* orthorhombic CaLaAu3 in Cmcm: r²SCAN shortest Au–Au distance 2.73 Å, minimum calcium–gold bond distance d_min 3.05 Å, minimum lanthanum–gold bond distance d_min 3.25 Å
* orthorhombic BaPtNiAl5 in Imm2, (100) surface plane, film thickness 8.2 Å: WC density of electronic states g(E) within roughly 0.2 eV on either side of the Fermi level 0.578 states/eV per atom
* monoclinic CaTa2O(P4O13)(P2O7) in C2/m, N_{O}, Wyckoff 8j, x = 0.09, y = 0.38, z = 0.97: r2SCAN with HSE06 band edges (0/+) defect level above the top of the valence band 0.95 eV, (0/+) defect level below the bottom of the conduction band 3.87 eV, (-/0) defect level above the top of the valence band 1.81 eV, (-/0) defect level below the bottom of the conduction band 3.00 eV
* rhombohedral germanium in R-3m: r²SCAN average volume per atom 19 Å³/atom [measured: Ge (Fd-3m): volume = 22.64 Å³/atom (298 K, diffraction)]
* orthorhombic CaAg2SiSe4 in I222, Sr_{Ag}, Δμ at the growth limit of lowest defect ΔH_f: r2SCAN+rVV10 with HSE06 band edges (remark: further charges may be stable) charge-state +1 formation energy (E_F at the VB maximum) 0.75 eV, charge-state 0 formation energy (E_F at the VB maximum) 1.54 eV, charge-state -1 formation energy (E_F at the VB maximum) 2.84 eV
* Cu2HgSiTeS3 in Cm, Pm on Hg's site, in the growth that favours it most: r2SCAN with HSE06 band edges charge-state +1 formation energy (E_F at the VB maximum) -0.14 eV, charge-state -1 formation energy (E_F at the VB maximum) 2.04 eV
* Ti5Ge2Sb in I4/mcm: r²SCAN density of electronic states g(E) within roughly 0.4 eV on either side of the Fermi level 0.944 states/eV per atom
* La24YIn7O48 in Cm: r2SCANh net magnetization 0.0 μB/atom